Crystal & Symmetry & System & Method & Remark & Result & observed \\
\hline
TiWCoCu & Pmmm & +2% uniaxial strain along [001] & MACE-MPA-0 (machine-learned potential) & - & lowest optical phonon at the zone centre (negative if imaginary) 89.59 cm⁻¹ & - \\
Ni$_{5}$SbP & P4/mmm & - & HSE06 hybrid DFT & - & sizes of the largest moments within atomic spheres (Ni) 0.30 μB & - \\
MgTi$_{2}$O$_{4}$ & Cmcm & -1.5% biaxial strain in the (001) plane & r2SCAN meta-GGA & - & calculated band gap 0.0 eV & - \\
MnHf(AsO$_{4}$)$_{2}$ & I-4m2 & - & r2SCAN+U & - & formation energy -2.2 eV/atom & - \\
Na$_{3}$Tm$_{2}$InSe$_{6}$ & C2/m & - & r2SCAN+rVV10 & 4f levels left out & energy above hull 19 meV/atom; density 5.70 g/cm³ & - \\
Zr2Cu7 & C2/m & - & r2SCAN meta-GGA & - & plasma frequency 3.60 eV; rms Fermi velocity 3.30 ×10⁵ m/s; resistivity times mean free path 13.5 ×10⁻¹⁶ Ω m²; lowest plasma frequency 3.20 eV; highest plasma frequency 4.13 eV; resistivity times mean free path along best axis 10.6 ×10⁻¹⁶ Ω m² & - \\
zinc-blende CdSe & F-43m & - & r2SCAN meta-GGA & - & volume 29 Å³/atom & CdSe (P63mc): volume = 28.05 Å³/atom (diffraction) \\
wurtzite AlAs & P63mc & at 1 GPa & r2SCAN meta-GGA & - & lowest optical phonon at the zone centre (negative if imaginary) 75.31 cm⁻¹; mean lattice thermal conductivity at 300 K 91.02 W/(m K); lattice thermal conductivity across the c axis at 300 K 91.67 W/(m K); lattice thermal conductivity along the c axis at 300 K 89.74 W/(m K); mean lattice thermal conductivity at 300 K with a single isotope of each element 91.02 W/(m K) & AlAs (F-43m) at ambient pressure: thermal conductivity = 91 W/(m K) (300 K, handbook value), thermal conductivity = 0.91 W/(cm K) \\
Ca4Pd5P5 & Cmcm & - & r2SCAN+rVV10 & - & formation energy -1.1 eV/atom & - \\
CaGdSeS & P4mm & - & DFT (PBEsol) & not the ground state & calculated band gap 0.0 eV & - \\
C$_{4}$O$_{2}$Se$_{4}$ & P2$_{1}$/c & - & DFT-LDA & - & volume 17 Å³/atom & - \\
AgZn5Al & C2/c & - & r2SCAN meta-GGA & - & nearest neighbours (Zn–Zn) 2.55 Å; nearest neighbours (Zn–Al) 2.57 Å; nearest neighbours (Ag–Zn) 2.60 Å & - \\
Rh$_{21}$NiPt$_{2}$ & Immm & - & r2SCAN meta-GGA & - & formation energy 0.0 eV/atom & - \\
ScNiSn & P-62m & dilute limit of Al doping & r2SCAN meta-GGA & it replaces Sn & heat of solution at saturation 0.30 eV; change of volume -5.6 Å³ per solute atom & - \\
C$_{10}$H$_{10}$FNO$_{3}$S & P-1 & - & r2SCAN+rVV10 & - & mean electron effective mass 6.50 m_e & - \\
(101)-oriented CaRhSi surface & P4/nmm & 14.0 Å film & HSE06 hybrid DFT & doubtful: it includes the strain energy of another functional's geometry & surface energy 1.2 J/m2 & - \\